DFT results

formula  space group  system  theory  result  experiment
B2 OsTi  Pm-3m  -  WC  calculated band gap 0.00 eV  band gap 0 eV (B2, a metal, no gap)
titanium  Fm-3m  -  GGA-PBEsol  volume 16.7 Å³/atom  Ti (P63/mmc): volume 17.64 Å³/atom (diffraction)
delta′-NbN  P63/mmc  -2% biaxial strain in the (0001) plane  r²SCAN  phonon-limited resistivity at 300 K 18.0 μΩ cm  unstrained NbN (phase not stated): resistivity 78 μΩ cm
intermetallic LiIr  P-6m2  -  GGA-PBEsol  phonon-limited resistivity at 300 K 9.6 μΩ cm  -